When MgY2Zn [P4/mmm, #123] is calculated with r2SCAN, the compression modulus is 51 GPa. When GeY [Pnma, #62] is calculated with r2SCAN, the compression modulus is 86 GPa. When Hf4Ni4Si7 [I4/mmm, #139] is calculated with r2SCAN, the compression modulus is 183 GPa. As measured, AlC3Ta4 (P63/mmc) has a bulk modulus of 260 GPa. We ran MS2 on AlC3Ta4 [P6_3/mmc, #194] and found that its compression modulus is 255 GPa. When AgMnAsS3 [P4322] is calculated with r2SCAN, the compression modulus is 49 GPa. When Gd2O12W3 [Pbcn, #60] is calculated with r2SCAN, the compression modulus is 34 GPa. When Co3S4 [Fd-3m] is calculated with r2SCAN, the compression modulus is 107 GPa. In the lab, Be2O4Si (R-3) shows a bulk modulus of 212.8 GPa (isotropic average of measured elastic constants). When Be2O4Si [I-42d, #122] is calculated with r2SCAN, the compression modulus is 205 GPa. We ran PET-OMat-S (machine-learned potential) on Br6HfMn [R-3, #148] and found that its compression modulus is 18 GPa. When As2OSeSr5 [Cmc2_1, #36] is calculated with r²SCAN+rVV10, the compression modulus is 41 GPa. We ran r2SCAN on TiW [Pm-3m, #221] and found that its compression modulus is 200 GPa. When HfPd7Sb16Sm8 [I-4m2, #119] is calculated with r2SCAN, the compression modulus is 74 GPa. When NiSc2Si2Zn [Pmm2, #25] is calculated with PBEsol (remark: doubtful: it relaxed to a cell whose proportions differ from the given one's by over 8%), the compression modulus is 114 GPa. We ran r²SCAN+U on CoF7Li4 [P1, #1] and found that its compression modulus is 45 GPa. We ran r²SCAN+rVV10 on As2AuSr2 [C2/m, #12] and found that its compression modulus is 55 GPa. When AgBaMnP [P4/nmm, #129] is calculated with r2SCAN, the compression modulus is 45 GPa. When Ba2Mg2OSb2 [I4/mmm, #139] is calculated with SevenNet-l3i5 (machine-learned potential), the compression modulus is 42 GPa. In the lab, Sb2SnZn (I-42d) shows a bulk modulus of 52.6 GPa (polycrystal, from pulse-echo speeds of sound extrapolated to zero porosity). When chalcopyrite Sb2SnZn is calculated with r²SCAN+rVV10, the compression modulus is 50 GPa. When Sc2WC2Br [P-6m2] is calculated with r2SCAN, the compression modulus is 140 GPa. When C2N3Ta2Ti3 [P-6m2, #187] is calculated with MACE-MPA-0 (machine-learned potential), the compression modulus is 287 GPa. When Ge9Si [I-4m2, #119] is calculated with r2SCAN, the compression modulus is 74 GPa. When Hg (α, rhombohedral, R-3m) is measured, the bulk modulus is 38.2 GPa. We ran r2SCAN on Hg [Im-3m] and found that its compression modulus is 19 GPa. When SnS2 (P-3m1) is measured, the bulk modulus is 29 GPa (berndtite, single crystal, linear P-V fit to 5 GPa, static compression). We ran optB86b-vdW, under hydrostatic pressure on 2H-SnS2 [P-3m1] and found that its compression modulus is 25 GPa. When B2GeRh5 [Immm, #71] is calculated with r2SCAN, the compression modulus is 233 GPa. We ran SevenNet-l3i5 (machine-learned potential) on CN2Nb2Ti [Cm, #8] and found that its compression modulus is 261 GPa. When half-Heusler AuHoSn is calculated with r2SCAN, the compression modulus is 93 GPa. When B2BaHfO6 [R-3, #148] is calculated with HSE06, the compression modulus is 99 GPa. When Cu2Si [P-62m, #189] is calculated with r2SCAN, the compression modulus is 151 GPa. We ran r2SCAN on black sodalite (Al3Na4O12Si3) and found that its compression modulus is 31 GPa. When AuErSn [P6_3mc, #186] is calculated with r2SCAN, the compression modulus is 88 GPa. We ran r2SCAN on LiCaBO3 [Pbca] and found that its compression modulus is 92 GPa. When Ag2Au2Se4Si [C2, #5] is calculated with r²SCAN+rVV10, the compression modulus is 38 GPa.